Q: What does r2SCAN give for Pd$_{2}$Mg$_{3}$La in P6/mmm?
A: The Mg–Pd nearest-neighbor distance is 2.74 Å and the La–Pd nearest-neighbor distance is 3.16 Å.

Q: What does r2SCAN+U give for YFePoO6 in P-31c?
A: The EFG tensor eigenvalue V$_{zz}$ for O is 10.7 ×10²¹ V/m², the (V$_{xx}$ − V$_{yy}$)/V$_{zz}$ at the O site is 0.58, the magnitude of C$_{Q}$(O) is 6.60 MHz and the maximum oxygen nuclear quadrupole resonance (NQR) frequency is 1.87 MHz.

Q: What does PBEsol give for Ni$_{2}$ZrSb in P6$_{3}$/mmc?
A: The room-temperature resistivity is 53.9 μΩ-cm.

Q: What does r2SCAN give for NaK$_{3}$P$_{2}$O$_{6}$F$_{2}$ in P-3m1?
A: The occupation n_2p per F atom is 5.6 and the centroid of the occupied F 2p PDOS (E$_{VBM}$ = 0) is -5.53 eV.

Q: What does r2SCAN give for Sn$_{4}$Al$_{2}$Y$_{3}$ in C2/m?
A: The bulk modulus is 60 GPa.

Q: What does rSCAN give for Cd$_{2}$GeO$_{4}$ in C2/m?
A: The theoretical E$_{gap}$ is 0.96 eV.
Experiment gives Cd2GeO4 (Pnma) a band gap of 3.15 eV (powder, photoelectrolysis spectra).

Task: estimate the r2SCAN+D3(BJ) result for a 2D sheet of AsP$_{3}$ in Cm (layer count 4).
Answer: cleavage energy 0.33 J/m^2

Task: estimate the r2SCAN result for Hf$_{3}$C$_{2}$F in P-3m1.
Answer: lowest zone-centre optic mode frequency (negative when imaginary) 45.18 cm-1